- ThNi$_{3}$Zn$_{2}$ (space group Cmmm): r²SCAN magnetic moment per atom 0.0 μ_B/atom
- cubic gallium arsenide, -0.5% uniaxial strain along [110]: GGA-PBE atomic volume 24 Å³/atom; vs experimental value: unstrained GaAs (F-43m): volume = 22.59 Å³/atom (diffraction)